DFT results

chalcopyrite AgAlSe2 (uniaxial strain ε = -0.5% along [001]) was studied in DFT (LDA), where its calculated band gap equals 1.00 eV. Experiment gives unstrained AgAlSe2 (I-42d) a band gap of 2.55 eV.
Within hybrid DFT (HSE06), Ba2NpVO6 in Fm-3m, #225 is found to have a calculated band gap of 1.80 eV.
Within DFT (r2SCAN), Zn2SiS2 in Imm2, #44 is found to have a calculated band gap of 1.25 eV.
Within DFT (r2SCAN), chalcopyrite ZnSiAs2 is found to have a calculated band gap of 1.43 eV. Experimentally, it has a band gap of 1.7 eV.
WVTe4 in Cm, #8 was studied in r2SCAN+SOC, where its calculated band gap equals 0.00 eV.
Mn3Rh12Ir in P4/mmm was studied in DFT (r2SCAN), where its calculated band gap equals 0.00 eV.
Rb2SeCl6 in Fm-3m, #225 was studied in hybrid DFT (HSE06), where its calculated band gap equals 3.25 eV.
Ta2O5 in Pbam, #55 (uniaxial strain ε = -2% along [100]) was studied in DFT (PBEsol), where its calculated band gap equals 2.97 eV. In the lab, unstrained Ta2O5 (Amm2) shows a band gap of 4.0 eV (powder, diffuse reflectance).